Calculated properties

With DFT (r2SCAN), we obtain for Cm4Se7S (P1) a hole mass mh at 3° off the b-axis of 0.12 m0, a hole effective mass at 3 degrees from the direction perpendicular to the bc plane of 0.26 m0 and a hole effective mass along c of 21 m0.
Calculations on AsS2 (C2) with r2SCAN+rVV10 yield a hole effective mass along b of 0.45 m0, a mh* (∥ a) of 0.50 m0 and a hole effective mass mh* normal to the (001) plane of 5.8 m0.
Calculations on aluminum niobate (AlNbO4) (No. 109) with DFT (r2SCAN) yield an effective hole mass parallel to the ab plane of 1.6 m0 and a hole effective mass along c of 2.0 m0.
Calculations on Ba5Ru2O11 (No. 15) with DFT (r2SCAN) yield a hole effective mass along b of 7.5 m0 and a hole effective mass mh* at 4° from [100] of 19 m0.
Calculations on CdCeBa2S5 (No. 36) with r2SCAN+rVV10 yield a hole effective mass along c of 1.4 m0, a mh* (∥ a) of 1.7 m0 and a hole effective mass along b of 30 m0.
Calculations on LiGeBO4 (No. 82) with DFT (r2SCAN) yield an effective hole mass parallel to the ab plane of 3.9 m0 and a hole effective mass along c of 9.8 m0.
With r2SCAN+rVV10, we obtain for C14H13BrO4 (No. 2) a hole effective mass mh* at 3° to the [110] axis of 2.8 m0 and a hole effective mass mh* at 5° to the [1−10] axis of 21 m0.
With DFT (r2SCAN), we obtain for Cm2S3 (No. 62) a hole effective mass along c of 0.57 m0, a mh* (∥ a) of 1.2 m0 and a hole effective mass along b of 1.7 m0.
Calculations on C9H11N3O2 (No. 2) with r2SCAN+rVV10 yield a hole effective mass mh* at 15° to the [10−1] axis of 6.7 m0, a hole effective mass mh* at 18° to the [110] axis of 11 m0 and a hole effective mass mh* at 30° from [100] of 27 m0.
Calculations on Gd4Ba3O9 (No. 146) with DFT (r2SCAN) yield an effective hole mass parallel to the ab plane of 7.8 m0 and a hole effective mass along c of 3.8 m0.
With r2SCAN+rVV10, we obtain for Na2FrBS3 (No. 59) a mh* (∥ a) of 0.78 m0, a hole effective mass along c of 1.4 m0 and a hole effective mass along b of 11 m0.
Calculations on C12H8Cl2N4Ni (No. 14) with r2SCAN+rVV10 yield a mh* (∥ a) of 4.5 m0 and a hole effective mass along b of 39 m0.
Calculations on 2H-WSe2 (P63/mmc) with r2SCAN+rVV10 yield an effective hole mass parallel to the ab plane of 0.77 m0 and a hole effective mass along c of 0.96 m0. In experiments on WSe2 (1H monolayer, P63/mmc), the hole mass is 0.4 m_e (monolayer, doped, scanning SET compressibility). In experiments on WSe2 (monolayer, P63/mmc), the hole mass is 0.45 m_e (monolayer, temperature dependence of Shubnikov-de Haas oscillation amplitude).
With DFT (r2SCAN), we obtain for ordered Cu3Ta0.6Nb0.4S4 (No. 111) an effective hole mass parallel to the ab plane of 0.98 m0 and a hole effective mass along c of 1.1 m0.
Calculations on CoCs2SiO4 (No. 36) with r2SCAN+U yield a hole effective mass along c of 6.0 m0 and a mh* (∥ a) of 11 m0.
Calculations on Na3I2Br (No. 139) with r2SCAN+rVV10 yield an effective hole mass parallel to the ab plane of 1.3 m0 and a hole effective mass along c of 4.2 m0.